DFT results

## LaIrSiP (P4/nmm, tetragonal)
r²SCAN results
unit cell dimension a: 4.148 angstrom
c-axis lattice parameter: 9.309 angstrom

## rock-salt EuS
BEEF-vdW results
unit cell dimension a: 5.947 angstrom
measured: a = 5.96 Å (NaCl type)

## 3R-NbS2 (R3m)
r2SCAN+D3(BJ) results
unit cell dimension a: 3.333 angstrom
c-axis lattice parameter: 18.19 angstrom
D_calc: 4.471 g/cm3
mean distance to the closest neighbouring atom: 2.472 angstrom
average nearest-neighbor distance around Nb (CN = 6): 2.472 angstrom
measured: a = 3.34, c = 17.86 Å, density = 4.54 g/cm³

## Pd8Sn2Bi (C2/m, monoclinic)
r²SCAN results
unit cell dimension a: 14.80 angstrom
lattice constant b: 4.087 angstrom
c-axis lattice parameter: 6.487 angstrom
D_calc: 11.53 g/cm3
mean distance to the closest neighbouring atom: 2.687 angstrom
cell angle beta (conventional cell): 107.8 deg

## PdFeCl4 (I-4, tetragonal), parallel (FM) spin order
GGA-PBEsol results
unit cell dimension a: 7.011 angstrom
c-axis lattice parameter: 6.193 angstrom
D_calc: 3.317 g/cm3
mean distance to the closest neighbouring atom: 2.238 angstrom

## FeB (P-6m2, hexagonal)
r²SCAN results
unit cell dimension a: 2.632 angstrom
c-axis lattice parameter: 2.673 angstrom
D_calc: 6.900 g/cm3
mean distance to the closest neighbouring atom: 2.024 angstrom
shortest B–neighbor distance in the first coordination shell: 2.024 angstrom
distance from B to its farthest first-shell neighbor: 2.024 angstrom
measured: FeB (Pnma): density = 6.706 g/cm³ (X-ray)

## CsNbB2O6 (Pmn2_1, orthorhombic)
RPBE results
unit cell dimension a: 7.654 angstrom
lattice constant b: 4.364 angstrom
c-axis lattice parameter: 9.926 angstrom
measured: a = 7.527, b = 3.988, c = 9.717 Å (diffraction, on the paper's own axes)

## Zr2SnC MAX phase
BEEF-vdW results
unit cell dimension a: 3.382 angstrom
c-axis lattice parameter: 14.713 angstrom
measured: a = 3.358, c = 14.57 Å (211 MAX phase)

## GeI3 (R-3), at 8 GPa
HSE06+D3 results
unit cell dimension a: 6.571 angstrom
c-axis lattice parameter: 19.52 angstrom
D_calc: 6.188 g/cm3
mean distance to the closest neighbouring atom: 2.439 angstrom
shortest I–neighbor distance in the first coordination shell: 2.469 angstrom
distance from I to its farthest first-shell neighbor: 2.469 angstrom

## SrAgCu (I-4m2, tetragonal), Pd_{Cu}, substitution level 1/10
r²SCAN results
unit cell dimension a: 4.341 angstrom
c-axis lattice parameter: 15.77 angstrom
⟨d⟩ from the doped site to its 3 NNs: 2.611 angstrom
relative variation of the volume per atom: 0.420 %

## LiN3 (C2/m, monoclinic)
LDA results
unit cell dimension a: 5.314 angstrom
lattice constant b: 3.206 angstrom
c-axis lattice parameter: 4.692 angstrom
∠(a, c): 102.64 deg
measured: a = 5.627, b = 3.319, c = 4.979 Å (on the paper's own axes)

## LiMgGaO3 (Imm2, orthorhombic)
HSE results
unit cell dimension a: 2.921 angstrom
lattice constant b: 4.073 angstrom
c-axis lattice parameter: 8.885 angstrom
D_calc: 4.680 g/cm3
mean distance to the closest neighbouring atom: 2.016 angstrom
average nearest-neighbor distance around Ga (CN = 6): 2.010 angstrom

## WO3 (P4/nmm)
r²SCAN results
unit cell dimension a: 5.301 angstrom
c-axis lattice parameter: 3.968 angstrom
measured: a = 5.25, c = 3.915 Å (tetragonal, above 700 °C)

## Mg3Hf2 (R-3m, rhombohedral), W_{Hf}, substitution level 1/14
r²SCAN results
unit cell dimension a: 3.176 angstrom
c-axis lattice parameter: 38.39 angstrom
⟨d⟩ from the doped site to its 12 NNs: 3.120 angstrom
relative variation of the volume per atom: -1.313 %

## K2EuSiSe5 (P21/c)
RPBE results
unit cell dimension a: 12.097 angstrom
lattice constant b: 10.309 angstrom
c-axis lattice parameter: 9.265 angstrom
∠(a, c): 91.21 deg

## Mg2Au3Ag4 (C2/m, monoclinic)
GGA-PBEsol results
unit cell dimension a: 9.233 angstrom
lattice constant b: 4.075 angstrom
c-axis lattice parameter: 8.582 angstrom
D_calc: 11.72 g/cm3
mean distance to the closest neighbouring atom: 2.835 angstrom
cell angle beta (conventional cell): 109.9 deg

## TaNbPd6 (P-6m2), +2% biaxial strain in the (11-20) plane
r²SCAN results
unit cell dimension a: 5.571 angstrom
c-axis lattice parameter: 4.741 angstrom
D_calc: 12.10 g/cm3
mean distance to the closest neighbouring atom: 2.709 angstrom
shortest Pd–neighbor distance in the first coordination shell: 2.701 angstrom
distance from Pd to its farthest first-shell neighbor: 2.869 angstrom

## ScCrS3 (R-3, rhombohedral), Hf_{Sc}, substitution level 1/6
r²SCAN results
unit cell dimension a: 6.246 angstrom
c-axis lattice parameter: 16.98 angstrom
⟨d⟩ from the doped site to its 6 NNs: 2.542 angstrom
relative variation of the volume per atom: 0.287 %

## C15 LuFe2 (Fd-3m, cubic)
revPBE results
unit cell dimension a: 7.212 angstrom
measured: a = 7.218 Å (MgCu2 type)

## Ni2TeSe3 (C2/m)
r2SCAN+D3(BJ) results
unit cell dimension a: 9.989 angstrom
lattice constant b: 7.228 angstrom
c-axis lattice parameter: 8.019 angstrom
D_calc: 7.064 g/cm3
mean distance to the closest neighbouring atom: 2.411 angstrom
cell angle beta (conventional cell): 128.5 deg

## Ba3CaIr2O9 (P-3m1, trigonal), N_{O} (next to 2 Ir), x_N = 3.7%
r²SCAN results
unit cell dimension a: 5.832 angstrom
c-axis lattice parameter: 7.158 angstrom
⟨d⟩ from the doped site to its 2 NNs: 1.840 angstrom
relative variation of the volume per atom: -0.203 %

## Ca2NiN2 (I4/mmm, tetragonal), Pd_{Ni}, substitution level 1/6
r²SCAN results
unit cell dimension a: 3.558 angstrom
c-axis lattice parameter: 12.16 angstrom
⟨d⟩ from the doped site to its 2 NNs: 1.917 angstrom
relative variation of the volume per atom: 0.744 %

## D03 Fe3Ga, Hg_{Ga}, x_Hg = 25%
GGA-PBEsol results
unit cell dimension a: 5.741 angstrom
⟨d⟩ from the doped site to its 8 NNs: 2.575 angstrom
relative variation of the volume per atom: 4.021 %

## Mg2NiO4 (Imma, orthorhombic)
r²SCAN results
unit cell dimension a: 5.785 angstrom
lattice constant b: 5.797 angstrom
c-axis lattice parameter: 8.356 angstrom
D_calc: 4.060 g/cm3
mean distance to the closest neighbouring atom: 1.905 angstrom

## Rh3Ni5 (I-4m2, tetragonal)
r²SCAN results
unit cell dimension a: 3.621 angstrom
c-axis lattice parameter: 14.67 angstrom

## CuSnSb2 (I-42d, tetragonal), at 1.5 GPa
r²SCAN results
unit cell dimension a: 6.139 angstrom
c-axis lattice parameter: 12.21 angstrom
D_calc: 6.144 g/cm3
mean distance to the closest neighbouring atom: 2.583 angstrom
shortest Sb–neighbor distance in the first coordination shell: 2.502 angstrom
distance from Sb to its farthest first-shell neighbor: 2.502 angstrom

## MnFe2Pd2Ni7 (Pmm2, orthorhombic)
GGA-PBEsol results
unit cell dimension a: 3.582 angstrom
lattice constant b: 3.596 angstrom
c-axis lattice parameter: 10.71 angstrom
D_calc: 9.519 g/cm3
mean distance to the closest neighbouring atom: 2.491 angstrom
shortest Pd–neighbor distance in the first coordination shell: 2.538 angstrom

## NbCrN (P4/nmm, tetragonal)
r²SCAN results
unit cell dimension a: 3.005 angstrom
c-axis lattice parameter: 7.366 angstrom
measured: a = 3.037, c = 7.391 Å (Z-phase)

## NpFe2Si2 (I4/mmm, tetragonal)
GGA-PBEsol results
remark: doubtful
unit cell dimension a: 3.907 angstrom
c-axis lattice parameter: 9.283 angstrom
distance from Si to its farthest first-shell neighbor: 2.421 angstrom
measured: a = 3.87 Å (ThCr2Si2 type)

## ordered Sc0.5Ga0.5N (P2/m, monoclinic), -1.2% biaxial strain parallel to (100)
HSE results
unit cell dimension a: 5.357 angstrom
lattice constant b: 3.054 angstrom
c-axis lattice parameter: 7.481 angstrom
D_calc: 5.809 g/cm3
mean distance to the closest neighbouring atom: 2.120 angstrom
shortest Ga–neighbor distance in the first coordination shell: 2.088 angstrom

## CaPd4P2 (P4_2/mnm, tetragonal), La_{Ca}, substitution level 1/4
r²SCAN results
unit cell dimension a: 7.832 angstrom
c-axis lattice parameter: 3.707 angstrom
⟨d⟩ from the doped site to its 20 NNs: 3.313 angstrom
relative variation of the volume per atom: 1.136 %

## Mg2Cd5STe6 (Cm, monoclinic), +1% [010] uniaxial strain
r²SCAN results
unit cell dimension a: 32.52 angstrom
lattice constant b: 4.599 angstrom
c-axis lattice parameter: 6.344 angstrom
D_calc: 5.025 g/cm3
mean distance to the closest neighbouring atom: 2.727 angstrom
shortest Cd–neighbor distance in the first coordination shell: 2.579 angstrom